DFT results

| Formula | Symmetry | System | Theory | Remark | Result | measured |
|---|---|---|---|---|---|---|
| C4 Si3 Ti1 | Cm, #8 | - | r²SCAN | - | conduction-band effective mass 0.57 m₀ | - |
| Mn1 Pt6 Zn5 | Cmmm, #65 | - | r²SCAN | - | avg. Bader vol. (Mn) 9.8 Å3; avg. Bader vol. (Pt) 18.4 Å3; avg. Bader vol. (Zn) 10.2 Å3 | - |
| Ba1 Si2 Y1 | Cmcm, #63 | - | r²SCAN | - | rigidity modulus 39.4 GPa; Young's modulus of elasticity 94.2 GPa; Poisson's ratio 0.19; density 4.32 g/cm3; bulk modulus B 50.9 GPa; universal anisotropy index (5G_V/GR + KV/KR − 6) 0.27 | - |
| K2HfRuO6 | Fm-3m | - | MACE-MPA-0 (machine-learned potential) | - | volume per atom 13.1 Å^3/atom | - |
| Cs6ZnS4 | P63mc | - | r2SCAN+rVV10 | - | electron effective mass mn* (density of states) 0.48 m₀; Nc at 300 K 8.3e+18 cm⁻³; E_CB2 − E_CB1 0.62 eV; mh 3.0 m₀; density of states effective mass of holes 2.5 m₀; valence-band effective DOS at 300 K 9.8e+19 cm⁻³ | - |
| In3 O7 Sb1 | Cmcm, #63 | - | r²SCAN | - | theoretical energy band gap 1.32 eV | - |
| Cd1 Hg1 O1 Te1 | P-4, #81 | 2 + 2 superlattice | optB86b-vdW | - | theoretical energy band gap 0.00 eV | - |
| Re1 Te2 | P-1, #2 | - | r2SCAN+SOC | The undoped crystal's own electrons and holes change the coefficient by 10 μV/K or more up to 10¹⁹ per cm³ at 600 K and up to 10²⁰ at 900 K, and the second set's often at heavier doping and lower temperature too. Those values hang on the gap, and on giving electrons and holes the same relaxation time. r2SCAN usually makes a gap too narrow. HSE06 gives these bands a gap of 0.81 eV | σ/τ (no doping, third principal direction, T = 300 K) 0.00017 ×10¹⁸ per Ω m s; σ/τ (no doping, third principal direction, T = 600 K) 0.063 ×10¹⁸ per Ω m s; σ/τ (no doping, third principal direction, T = 900 K) 0.54 ×10¹⁸ per Ω m s | - |
| MnP2S6 | C2 | - | r2SCAN+rVV10 | may be too low, without LO-TO splitting | frequency of the highest phonon mode 594 1/cm | - |
| O1-NiO2 | P-3m1, #164 | +0.8% uniaxial strain along [1-100] | vdW-DF2 | doubtful: it relaxed to a cell whose proportions differ from the given one's by over 8% | E(ε) − E(0) 0.497 meV atom⁻¹; uniaxial stress (tension positive) 2.116 GPa | - |
| Al2 Au10 La1 | Fmmm, #69 | - | r²SCAN | - | unscreened Drude plasma frequency ħω_p 4.57 eV; smallest principal Drude plasma energy ħω_p 3.93 eV; LSPR quality factor −ε′/ε″ (λ = 633 nm) 0.82; total solar absorptance of an opaque surface 30 %; daylight transmission at 10 nm thickness 28 %; spectral extent of optical hyperbolicity 0.00 eV | - |
| HfZrNiIr | F-43m | - | r²SCAN | - | Hf 5d electron count per atom (filled states) 3.0; occupied Hf 5d band center relative to the Fermi level -3.15 eV; Zr 4d electron count per atom (filled states) 3.1; occupied Zr 4d band center relative to the Fermi level -3.09 eV; Ni 3d electron count per atom (filled states) 8.9; occupied Ni 3d band center relative to the Fermi level -2.06 eV | - |
| Ti2Ta2O9 | Cmcm | - | r²SCAN | - | theoretical energy band gap 3.34 eV | - |
| As1 Ga4 P3 | P3m1, #156 | +0.5% biaxial strain in the (11-20) plane | PBEsol | - | E(ε) − E(0) 0.568 meV atom⁻¹; mean in-plane stress σ∥ (positive = tensile) 0.875 GPa | - |
| Ba1 Fe1 La1 Nb1 O6 | Cm, #8 | - | HSE06 | - | maximum local spin moment 3.667 μB | - |
| SrCaGe (100) covered by AuI (001) | - | - | r2SCAN+rVV10 | - | work of separation (WoS) 1.12 J/m2; shortest distance across the interface 2.79 Å; interface dipole (ID) 2.76 eV | - |
| B2 C2 La1 | I4/mcm, #140 | - | r²SCAN | - | average Bader charge of La 1.69 e; average Bader charge of B 1.71 e; average Bader charge of C -2.55 e | - |
| Ce1 K3 Se6 Y2 | C2/m, #12 | - | r2SCAN+rVV10 | - | avg. Bader vol. (K) 21.4 Å3; avg. Bader vol. (Ce) 21.2 Å3; avg. Bader vol. (Y) 15.4 Å3; avg. Bader vol. (Se) 39.5 Å3 | - |
| Ba2PuTaO6 | C2/m | - | r²SCAN | - | distance to the convex hull 0.0 meV atom⁻¹; E_coh 6.56 eV per atom; density 8.40 g/cm3; DFT+SOC formation energy -3.315 eV per atom | - |
| Cu3 Sn1 | Cmcm, #63 | - | r²SCAN | - | volume per atom 14.0 Å^3/atom | volume 14.28 Å³/atom (293 K, diffraction) |
| Au3AsS3 | R3c | - | r2SCAN+SOC | - | thermoelectric power of the undoped crystal at 900 K with density-of-states scattering -960 μV K⁻¹ | - |
| F2 K1 Mg2 Na1 O10 Si4 | C2/m, #12 | - | r²SCAN | - | minimum distance from Si to its nearest neighbors 1.585 Å; longest Si–neighbour distance in the first coordination sphere 1.650 Å | - |
| Ca8 N4 P1 | F-43m, #216 | - | r²SCAN | metallic, and in good metals electrons carry most of the heat | bulk-to-shear modulus ratio 4.44; longitudinal acoustic velocity 5.43 km s⁻¹; transverse acoustic velocity 2.26 km s⁻¹; vm 2.55 km s⁻¹; Debye temperature 269 K; minimum lattice thermal conductivity κ_min 0.69 W/(m·K) | - |
| CrV2Te3Se | Cm | - | r²SCAN | - | Cr spin moment magnitude (with SOC) 3.27 μB; V spin moment magnitude (with SOC) 2.25 μB; Te spin moment magnitude (with SOC) 0.15 μB; net spin moment with SOC 8.04 μB per formula unit | - |
| CaLaY2Sb4 | P2/m | - | r2SCAN+rVV10 | - | average interband ε₂ between 800 and 2500 nm 15 | - |
| Be2 Mg1 S4 Zn1 | P-42m, #111 | +2% biaxial strain in the (001) plane | B3PW91 | - | lowest optical-branch frequency at the BZ center (negative for an imaginary mode) 120.3 1/cm | - |
| Fe1 Pt2 | I4/mmm, #139 | - | HSE06 | - | total magnetic moment per atom 1.35 μ_B/atom | - |
| Ag3 Ni1 | P4/nmm, #129 | - | WC | - | mean density of states in a window of roughly ±0.2 eV centred on EF 0.603 states/eV per atom; electron spin polarization in an energy window around EF -38.07 %; maximum local spin moment 0.429 μB | - |
| Fe4 P4 Sc3 | Immm, #71 | - | r²SCAN | - | plasma frequency 2.36 eV; root-mean-square Fermi velocity 2.30 ×10⁵ m/s; interconnect figure of merit ρλ 21.8 ×10⁻¹⁶ Ω m²; ħω_p,min 2.12 eV; maximum plasma frequency 2.55 eV; resistivity scaling figure of merit ρλ for the best axis 18.5 ×10⁻¹⁶ Ω m² | - |
| Ca2 La1 O6 Ta1 | Pc, #7 | - | r²SCAN | - | La 5d electron count per atom (filled states) 1.2; occupied La 5d band center relative to the valence band maximum -2.23 eV; La 4f electron count per atom (filled states) 0.2; occupied La 4f band center relative to the valence band maximum -1.28 eV; Ta 5d electron count per atom (filled states) 2.3; occupied Ta 5d band center relative to the valence band maximum -3.15 eV | - |
| Fe12 Ti1 | I4/mmm, #139 | - | r²SCAN | - | E_form 0.06 eV per atom | - |
| N4 Nb1 Sc1 Zr2 | P63/mmc, #194 | - | r²SCAN | - | bulk modulus B0 263 GPa | - |